According to r2SCAN, Ga4SeS3 (space group P63/mmc) has a theoretical density of 3.98 g/cm^3, a formation energy with respect to competing phases of 4 meV atom⁻¹ and a cohesive energy per atom of 3.58 eV/atom. According to DD-RSH-CAM, PbSbAsO6 (space group P312) has a computed E_g (direct) of 4.853 eV. At the PBEsol level, CoAl2 (space group Fm-3m) shows a theoretical density of 4.26 g/cm^3, a formation energy with respect to competing phases of 225 meV atom⁻¹ and a total DOS at the Fermi energy of 0.65 per eV per atom. According to LDA, CdTe (space group R-3m) has a cell volume per atom of 30 Å3/atom. Experiment gives CdTe (F-43m) a volume of 34.01 Å³/atom (diffraction). At the r²SCAN+U level, Magnéli phase V6O11 shows a cell volume per atom of 10 Å3/atom. In experiments on V6O11 (P-1), the volume is 10.00 Å³/atom (diffraction). At the PBEsol level, the (010) surface of Ag2TeS2Se (space group Cmc2_1) (thickness t = 12.6 Å) shows a surface EA of 4.5 eV. At the PBEsol level, Ta incorporated on the Al sublattice (Ta_Al) in purple plague (AuAl2) (space group Fm-3m) (1 out of 32) (remark: doubtful) shows an energy of substitution of 1.8 eV. At the r²SCAN+rVV10 level, HfTiSe2Te2 (space group P3m1) (-1% equibiaxial strain in (0001)) shows a lattice strain perpendicular to the (0001) planes of 0.590 %.